First-principles data

According to DFT-r2SCAN, Ta₅TiC₄ in No. 12 has a volume of 12.6 Å³ per atom.

In experiments on unstrained In2O3 (R-3c), the volume is 12.61 Å³/atom (diffraction). At the MACE-MPA-0 (machine-learned potential) level, In2O3 in Pbcn (+4.5% biaxial strain in the (001) plane) shows a volume of 13.5 Å³ per atom.

According to PET-OMAD-S (machine-learned potential), AlY₃N in No. 221 (-1.6% equibiaxial strain in (111)) has a volume of 20.6 Å³ per atom.

At the DFT-PBEsol level, ZrYNO₂ in No. 24 shows a volume of 13.1 Å³ per atom.